Ti2Mo6Al (space group C2/m)
functional: r²SCAN
E_above_hull: 85 meV per atom
E_coh per atom: 5.32 eV per atom
total DOS at the Fermi energy: 0.68 per eV per atom
Sommerfeld parameter γ from the bare DOS at EF: 14.31 mJ/(mol K²)
ρ: 8.25 g/cc

Ca5Pa3N8 (space group R-3m)
functional: r²SCAN
E_above_hull: 43 meV per atom
E_coh per atom: 5.88 eV per atom
total DOS at the Fermi energy: 0.47 per eV per atom
Sommerfeld parameter γ from the bare DOS at EF: 17.6 mJ/(mol K²)
ρ: 6.80 g/cc
SOC-corrected formation energy: -1.659 eV per atom

Pd2PtP (space group Pnma)
functional: r²SCAN
E_above_hull: 27 meV per atom
E_coh per atom: 4.76 eV per atom
total DOS at the Fermi energy: 0.37 per eV per atom
Sommerfeld parameter γ from the bare DOS at EF: 3.48 mJ/(mol K²)
ρ: 12.28 g/cc
SOC-corrected formation energy: -0.424 eV per atom

PdTe2 (space group Cmce)
functional: r2SCAN+rVV10
E_above_hull: 37 meV per atom
E_coh per atom: 3.46 eV per atom
total DOS at the Fermi energy: 0.45 per eV per atom
Sommerfeld parameter γ from the bare DOS at EF: 3.21 mJ/(mol K²)
ρ: 7.78 g/cc
SOC-corrected formation energy: -0.308 eV per atom
experiment: PdTe2 (Cd(OH)2 (C6) type, P-3m1): density 8.3 g/cm³ (single crystal, X-ray density); PdTe2 (P-3m1): formation enthalpy -75.75 kJ/mol (298.15 K, solution calorimetry); PdTe2 (P-3m1): Sommerfeld coefficient 6 mJ/(mol K²) (from 0.4 to 3 K, from the normal state's heat capacity, on a single crystal)

Fe5Sn (space group P-3m1)
functional: r²SCAN
E_above_hull: 49 meV per atom
E_coh per atom: 4.38 eV per atom
total DOS at the Fermi energy: 0.56 per eV per atom
Sommerfeld parameter γ from the bare DOS at EF: 7.92 mJ/(mol K²)
ρ: 8.38 g/cc
SOC-corrected formation energy: 0.049 eV per atom

Ni3Ge (space group P6_3/mmc)
functional: r²SCAN
E_above_hull: 34 meV per atom
E_coh per atom: 4.67 eV per atom
total DOS at the Fermi energy: 0.52 per eV per atom
Sommerfeld parameter γ from the bare DOS at EF: 4.92 mJ/(mol K²)
ρ: 9.36 g/cc

CaMg2Zn10 (space group Fmmm)
functional: r²SCAN
E_above_hull: 117 meV per atom
E_coh per atom: 1.65 eV per atom
total DOS at the Fermi energy: 0.29 per eV per atom
Sommerfeld parameter γ from the bare DOS at EF: 9.0 mJ/(mol K²)
ρ: 5.70 g/cc

Ca3Zn8Sn3 (space group Immm)
functional: r²SCAN
E_above_hull: 110 meV per atom
E_coh per atom: 2.28 eV per atom
total DOS at the Fermi energy: 0.35 per eV per atom
Sommerfeld parameter γ from the bare DOS at EF: 11.6 mJ/(mol K²)
ρ: 5.76 g/cc
SOC-corrected formation energy: -0.297 eV per atom

CaPt3Ge2 (space group P6/mmm)
functional: r²SCAN
E_above_hull: 105 meV per atom
E_coh per atom: 5.18 eV per atom
total DOS at the Fermi energy: 0.61 per eV per atom
Sommerfeld parameter γ from the bare DOS at EF: 8.70 mJ/(mol K²)
ρ: 11.81 g/cc
SOC-corrected formation energy: -0.669 eV per atom

Au2BiSb2 (space group R-3m)
functional: r2SCAN+rVV10
E_above_hull: 60 meV per atom
E_coh per atom: 3.13 eV per atom
total DOS at the Fermi energy: 0.45 per eV per atom
Sommerfeld parameter γ from the bare DOS at EF: 5.35 mJ/(mol K²)
ρ: 10.37 g/cc
SOC-corrected formation energy: 0.032 eV per atom

Sr3Ag2Au9 (space group Immm)
functional: r²SCAN
E_above_hull: 11 meV per atom
E_coh per atom: 3.53 eV per atom
total DOS at the Fermi energy: 0.25 per eV per atom
Sommerfeld parameter γ from the bare DOS at EF: 8.3 mJ/(mol K²)
ρ: 11.94 g/cc
SOC-corrected formation energy: -0.533 eV per atom

MoFePt4 (space group C2/m)
functional: r²SCAN
E_above_hull: 42 meV per atom
E_coh per atom: 5.81 eV per atom
total DOS at the Fermi energy: 0.54 per eV per atom
Sommerfeld parameter γ from the bare DOS at EF: 7.62 mJ/(mol K²)
ρ: 17.42 g/cc
SOC-corrected formation energy: -0.290 eV per atom

Hf2TiNi2Pd2As4 (space group Pm)
functional: r²SCAN
E_above_hull: 37 meV per atom
E_coh per atom: 4.99 eV per atom
total DOS at the Fermi energy: 0.18 per eV per atom
Sommerfeld parameter γ from the bare DOS at EF: 4.5 mJ/(mol K²)
ρ: 9.53 g/cc
SOC-corrected formation energy: -0.773 eV per atom

Sc2FeCo2 (space group Immm)
functional: r²SCAN
E_above_hull: 94 meV per atom
E_coh per atom: 4.62 eV per atom
total DOS at the Fermi energy: 0.65 per eV per atom
Sommerfeld parameter γ from the bare DOS at EF: 7.70 mJ/(mol K²)
ρ: 5.66 g/cc

Nb5Pt (space group Cmmm)
functional: r²SCAN
E_above_hull: 86 meV per atom
E_coh per atom: 6.55 eV per atom
total DOS at the Fermi energy: 0.76 per eV per atom
Sommerfeld parameter γ from the bare DOS at EF: 10.80 mJ/(mol K²)
ρ: 10.46 g/cc
SOC-corrected formation energy: -0.248 eV per atom

CeNd2PmN4 (space group P2/m)
functional: r²SCAN
E_above_hull: 4 meV per atom
total DOS at the Fermi energy: 0.53 per eV per atom
Sommerfeld parameter γ from the bare DOS at EF: 10.00 mJ/(mol K²)
ρ: 7.82 g/cc
total magnetic moment without the 4f contributions of Nd and Pm: 0.47 μB per formula unit

Y8NiAu2 (space group C2/m)
functional: r²SCAN
E_above_hull: 62 meV per atom
E_coh per atom: 4.44 eV per atom
total DOS at the Fermi energy: 0.76 per eV per atom
Sommerfeld parameter γ from the bare DOS at EF: 19.6 mJ/(mol K²)
ρ: 6.58 g/cc
SOC-corrected formation energy: -0.418 eV per atom

MgZn2Cr3O8 (space group R-3m)
functional: r2SCAN+U
E_above_hull: 9 meV per atom
total DOS at the Fermi energy: 0.15 per eV per atom
Sommerfeld parameter γ from the bare DOS at EF: 4.9 mJ/(mol K²)
ρ: 5.07 g/cc

Co3Ni12Al (space group P4/mmm)
functional: r²SCAN
E_above_hull: 23 meV per atom
E_coh per atom: 4.69 eV per atom
total DOS at the Fermi energy: 0.87 per eV per atom
Sommerfeld parameter γ from the bare DOS at EF: 32.6 mJ/(mol K²)
ρ: 8.80 g/cc

Ta2RhSe6 (space group C2/m)
functional: r2SCAN+rVV10
E_above_hull: 56 meV per atom
E_coh per atom: 5.08 eV per atom
total DOS at the Fermi energy: 0.30 per eV per atom
Sommerfeld parameter γ from the bare DOS at EF: 6.30 mJ/(mol K²)
ρ: 7.76 g/cc
SOC-corrected formation energy: -0.780 eV per atom

AgCu(SO4)2 (space group C2/m)
functional: r²SCAN
E_above_hull: 11 meV per atom
E_coh per atom: 4.06 eV per atom
total DOS at the Fermi energy: 0.08 per eV per atom
Sommerfeld parameter γ from the bare DOS at EF: 2.3 mJ/(mol K²)
ρ: 4.18 g/cc

Co3Ni (space group P4/mmm)
functional: r²SCAN
E_above_hull: 27 meV per atom
E_coh per atom: 4.70 eV per atom
total DOS at the Fermi energy: 0.73 per eV per atom
Sommerfeld parameter γ from the bare DOS at EF: 6.84 mJ/(mol K²)
ρ: 9.11 g/cc

Ba2CaMg3 (space group P4/mmm)
functional: r²SCAN
E_above_hull: 37 meV per atom
E_coh per atom: 1.93 eV per atom
total DOS at the Fermi energy: 0.77 per eV per atom
Sommerfeld parameter γ from the bare DOS at EF: 10.86 mJ/(mol K²)
ρ: 2.81 g/cc

DyIr2Si2 (space group P4/nmm)
functional: r²SCAN
remark: 4f levels left out
E_above_hull: 29 meV per atom
total DOS at the Fermi energy: 0.43 per eV per atom
Sommerfeld parameter γ from the bare DOS at EF: 5.10 mJ/(mol K²)
ρ: 12.13 g/cc
SOC-corrected formation energy: -1.149 eV per atom